Computed values

With DFT (r2SCAN), we obtain for Ir4CaB4 (space group P4_2/n) a bulk modulus B_0 of 236 GPa. Calculations on Pd2Ni2Ba2Sb3 (space group I-4m2) with PET-OMat-S (machine-learned potential) yield a bulk modulus B_0 of 65 GPa. Calculations on Sr5Pd4S (space group P-4m2) with DFT (r2SCAN) yield a bulk modulus B_0 of 43 GPa. Calculations on Hg3SSe2 (space group P31m) with DFT-PBEsol yield a bulk modulus B_0 of 54 GPa. With DFT (r2SCAN), we obtain for Ni6Mg3Si2 (space group Im-3m) a bulk modulus B_0 of 112 GPa. Calculations on BSeF (space group P3m1) with rev-vdW-DF2 yield a bulk modulus B_0 of 36 GPa. Calculations on Y2OsGa3 (space group P63/mmc) with DFT (r2SCAN) yield a bulk modulus B_0 of 115 GPa. Calculations on RhGdH6 (space group R-3m) with hybrid DFT (HSE06) yield a bulk modulus B_0 of 79 GPa. With DFT (r2SCAN), we obtain for AuPd2NiBa6 (space group R3) a bulk modulus B_0 of 20 GPa. With r2SCAN+rVV10, we obtain for Bi3Zn8Sb13 (space group P1) a bulk modulus B_0 of 45 GPa. Calculations on NaAsTeO6 (space group P-31c) with DFT (r2SCAN) yield a bulk modulus B_0 of 74 GPa. With DFT (r2SCAN), we obtain for FeLaC2 (space group P4_1) a bulk modulus B_0 of 137 GPa. Calculations on rock-salt RbBr with r2SCAN+rVV10 yield a bulk modulus B_0 of 16 GPa. When RbBr (Fm-3m) is measured, the bulk modulus is 13.8 GPa. With r2SCAN+rVV10, we obtain for Y3LaCa4Se8 (space group R-3m) a bulk modulus B_0 of 67 GPa. Calculations on Zr4Sc2O8Se2S (space group P3m1) with r2SCAN+rVV10 yield a bulk modulus B_0 of 86 GPa. Calculations on CrTl3S3 (space group P2_1/m) with r2SCAN+rVV10 yield a bulk modulus B_0 of 34 GPa.